First-principles data

Cd2ZrF8·6H2O [C2/c] by r2SCAN+rVV10 => mean on-site interatomic force constant (IFC) for Cd 163 N/m, mean on-site interatomic force constant (IFC) for Zr 446 N/m, mean on-site interatomic force constant (IFC) for O 563 N/m, mean on-site interatomic force constant (IFC) for H 255 N/m, mean on-site interatomic force constant (IFC) for F 108 N/m
HgZnS2 [Pmn21] by r2SCAN shifted to the HSE06 gap => zero-frequency electronic refractive index 2.53, electronic dielectric constant 6.41, n at 589 nm 2.76, long-wavelength refractive-index anisotropy 0.080, birefringence at 589 nm 0.197, direct absorption onset at α = 1 μm⁻¹ 1.60 eV
diamond cubic silicon [Fd-3m], substitutional Sn paired with an interstitial F atom by HSE06 hybrid DFT => Eb (Fermi level at the valence band maximum, positive if bound) -0.12 eV, Eb (Fermi level in the middle of the gap, positive if bound) -0.12 eV, Eb (Fermi level at the conduction band minimum, positive if bound) 0.08 eV, Eb (neutral pair from neutral constituents, positive if bound) -0.01 eV
KAsF6 [R-3], holes by r2SCAN + SOC (remark: The holes are so heavy that they may hop rather than move in bands, which the calculation assumes) => Seebeck coefficient (1e+18 cm⁻³ doping, 900 K) 912 uV/K, Seebeck coefficient (1e+19 cm⁻³ doping, 900 K) 714 uV/K, Seebeck coefficient (1e+20 cm⁻³ doping, 900 K) 515 uV/K, Seebeck coefficient (1e+21 cm⁻³ doping, 900 K) 318 uV/K
pyrochlore cadmium pyroantimonate, absolute temperature 300 K by r2SCAN meta-GGA => phononic part of the thermal conductivity 6.0 W/m·K, phonon thermal conductivity of the isotopically pure crystal 6.0 W/m·K, κph with boundary scattering for 100 nm grains 3.8 W/m·K, lattice thermal diffusivity (D_lat) 2.3 mm²/s, isochoric volumetric heat capacity 2.57 MJ/(m³ K), heat-capacity-weighted anharmonic linewidth (% of frequency) 1.8
Ta2O5 (tantala) [Cmmm], neutral interstitial Li atom, 28-atom supercell by HSE06 hybrid DFT => theoretical maximum gap around the Fermi energy 3.550 eV, theoretical HOMO-LUMO energy gap ΔEHL 0.000 eV; vs measured: undoped Ta2O5 (Amm2): band gap 4.0 eV (powder, diffuse reflectance)
I4/mcm Ta2Ni(110) on P-62m CaAgP(10-10) by r2SCAN+rVV10 (remark: this method failed a lab check: work of separation) => work of separation 3.27 J m-2
Ag3AsSe3 [C2/c] by r2SCAN meta-GGA => hole effective mass along the b axis 0.63 m_e, hole effective mass at 8° from the a* axis 1.1 m_e, effective hole mass along a direction tilted 8° from the c axis 3.4 m_e